Computed values

When Sr2CdIn3 (P3m1, No. 156) is calculated with r²SCAN+rVV10, the magnetic moment is 0.00 Bohr magnetons per atom.
We ran r2SCAN on ordered ZrSb0.25As0.5P0.25 (P-6m2, No. 187) and found that its color coordinate L* is 75, its redness (a*) is 3, its b* value is 8 and its C* value in CIELAB color space is 8.
When Tl2CrI6 (Fm-3m) is calculated with r²SCAN+U+rVV10, the magnetic moment is 0.00 Bohr magnetons per atom.
We ran r²SCAN+U shifted to the HSE06 gap on cesium hexachlorouranate(IV) (P-3m1, No. 164) and found that its photon energy hν at the 1 per micron onset of direct absorption is 4.80 eV, its calculated absorption onset energy minus bandgap is 1.61 eV, its photon energy hν at the 10 per micron onset of direct absorption is 5.36 eV, its direct absorption coefficient at 589 nm is 0.00 per μm and its ideal PCE at 0.5 μm absorber thickness (direct transitions only) is 0.3 %.
When SmBiW2O9 (Pnma, No. 62) is calculated with optB86b-vdW, the length of lattice vector a is 32.564 Å, the lattice parameter b is 5.687 Å and the c-axis lattice parameter is 3.987 Å. Experiment gives it a = 32.38, b = 5.664, c = 3.996 Å (293 K, diffraction, on the paper's own axes).
We ran r²SCAN+U on Ni2PdF8 (C2/m, No. 12) and found that its elastic tensor component C11 is 149 GPa, its elastic tensor component C12 is 40.1 GPa, its elastic tensor component C13 is 55.4 GPa, its elastic tensor component C22 is 186 GPa, its elastic tensor component C23 is 51.9 GPa and its elastic tensor component C33 is 146 GPa.
We ran PET-MAD-S 1.6 (machine-learned potential) on Ru3AuAl4 (Pmmm, No. 47) and found that its minimum optical phonon frequency ω_min at the Γ point (imaginary modes negative) is 99.45 cm-1.
When Ca9Y3Co4O24 (P1, No. 1) is calculated with r²SCAN+U shifted to the HSE06 gap, the calculated absorption onset energy minus bandgap is 0.03 eV, the photon energy hν at the 10 per micron onset of direct absorption is 1.82 eV, the direct absorption coefficient at 589 nm is 27 per μm and the ideal PCE at 0.5 μm absorber thickness (direct transitions only) is 30.8 %.